monoclinic KAl2O2(PO4) (C2/c) by r²SCAN shifted to the HSE06 gap => static index of refraction (electronic only) 1.57, high-frequency dielectric constant 2.46, refractive index at 589 nm 1.58, birefringence in the long-wavelength limit 0.020, double refraction for 589 nm light 0.021, constringence 82
Nb2Rh9Pd (P4/mmm) by DFT (r2SCAN) => unscreened intraband plasma energy 5.07 eV, smallest eigenvalue of the unscreened plasma frequency tensor 4.19 eV, lowest plasmon energy 9.47 eV, localised surface plasmon Q factor (−ε_1/ε_2) for 633 nm light 0.19, solar absorptance of an opaque sample 29 %, light transmittance τ_v of a 10 nm layer 9 %
orthorhombic CsRb2CaBr5 (Immm) by r²SCAN+rVV10 => ΔE_f -2.11 eV atom⁻¹
Ho11In6Si4 (I4/mmm) by DFT (r2SCAN) => occupation n_3p per Si atom 3.2, occupied Si 3p band centre relative to E_F -1.99 eV
rhombohedral Sn3As2Te2S4 (R-3m) by r²SCAN+rVV10 => conduction-band effective mass 0.20 m_e
monoclinic KCuPO4·H2O (P21/c) by r²SCAN shifted to the HSE06 gap => static index of refraction (electronic only) 1.62, high-frequency dielectric constant 2.63, refractive index at 589 nm 1.65, birefringence in the long-wavelength limit 0.074, double refraction for 589 nm light 0.095, constringence 29
UOs2 (P63/mmc), (10-10) surface, 14.0 Å film by BEEF-vdW => work function φ 4.10 eV
rhombohedral MgZnSe2 (R3m), point defect V_Mg by r²SCAN+rVV10 with HSE06 band edges => unpaired electron count at charge +2 0.00, unpaired electron count at charge -1 1, unpaired electron count at charge -2 0.00
cubic nickel (Ni) (Fm-3m), spin-unpolarized by DFT (r2SCAN) => average volume per atom 10.4 Å3/atom [observed: Ni (Fm-3m): volume 10.94 Å³/atom (diffraction)]
calcite-type gallium orthoborate (R-3c) by PBE+D3 => average volume per atom 8.8 Å3/atom [observed: volume 8.53 Å³/atom (100 K, diffraction)]
AgAsO4 (C2/c) by hybrid DFT (HSE06) => calculated E_g (direct) 2.79 eV, calculated electronic band gap E_g with SOC included 2.80 eV
LaPt3Si2 (C2/m) by DFT (r2SCAN) => electronic DOS at the Fermi energy 0.44 per eV per atom